Simulation summary

We ran LDA on ScCrO<sub>4</sub> (Cmcm, No. 63) and found that its total magnetic moment per atom is 0.2 μB per atom.
We ran r²SCAN on MoFeP (P-62m, No. 189) and found that its total magnetic moment per atom is 0.0 μB per atom.
When MnFe<sub>2</sub>Ge<sub>2</sub> (Pmma, No. 51) is calculated with r²SCAN, the total magnetic moment per atom is 0.0 μB per atom.
When Mn2PdBi2 (P3m1) is calculated with r2SCAN+rVV10, the total magnetic moment per atom is 0.9 μB per atom.
When Sc2Sn (P63/mmc) is calculated with r²SCAN, the total magnetic moment per atom is 0.6 μB per atom.
When CsMnP2S7 (C2) is calculated with r2SCAN+rVV10, the total magnetic moment per atom is 0.4 μB per atom.
We ran LDA on EuMg2Sb2 (P-3m1) and found that its total magnetic moment per atom is 1.4 μB per atom. When it is measured, the saturation moment per atom is 1.4 μB (trigonal CaAl2Si2-type, single crystal, in a saturating field, 1.8 K, isothermal magnetization up to 5.5 T).
When RbLiUBr<sub>5</sub> (C2/c, No. 15) is calculated with r2SCAN+U, the total magnetic moment per atom is 0.4 μB per atom.